r²SCAN gives a tetragonal Hf8Si(100) slab (I4/mmm) (18.6 Å film) a calculated band gap of 0.00 eV.
Measurements on CrSi2 (P6222) find a bulk modulus of 172 GPa (single crystal). r²SCAN predicts that hexagonal CrSi2 has a compression modulus of 216 GPa.
HSE06 + spin-orbit coupling predicts that electrons in rhombohedral Ag6MgF8 (R-3) has a Seebeck coefficient S at T = 900 K and doping concentration 1e+18 cm⁻³ of -549 uV/K, a Seebeck coefficient S at T = 900 K and doping concentration 1e+19 cm⁻³ of -352 uV/K and a Seebeck coefficient S at T = 900 K and doping concentration 1e+20 cm⁻³ of -167 uV/K.
DFT-LDA predicts that PbHg3Te4 (P-43m) has a ΔEf of -0.08 eV/atom.
r²SCAN gives trigonal BaCaAg2Zn2 (P-3m1) a perceptual lightness L* of 86, a CIELAB a* of -2, a b* value of -1 and a CIELAB chroma C* of 2.
r²SCAN predicts that orthorhombic Hf2Rh5Pt (Pbam) has a 450 nm reflectance of 55 %, a 550 nm reflectance of 38 %, a 633 nm reflectance of 59 % and a 650 nm reflectance of 62 %.
r2SCAN+rVV10 predicts that Sr3ZnAs3 (Cmce) has a Sr 4d PDOS at EF (states/eV/Sr atom) of 0.23, a Zn 3d PDOS at EF (states/eV/Zn atom) of 0.046, an As 4s PDOS at EF (states/eV/As atom) of 0.006 and an As 4p PDOS at EF (states/eV/As atom) of 1.21.
HSE predicts that rhombohedral InGa4Al2N7 (R3m) has a calculated band gap of 2.02 eV.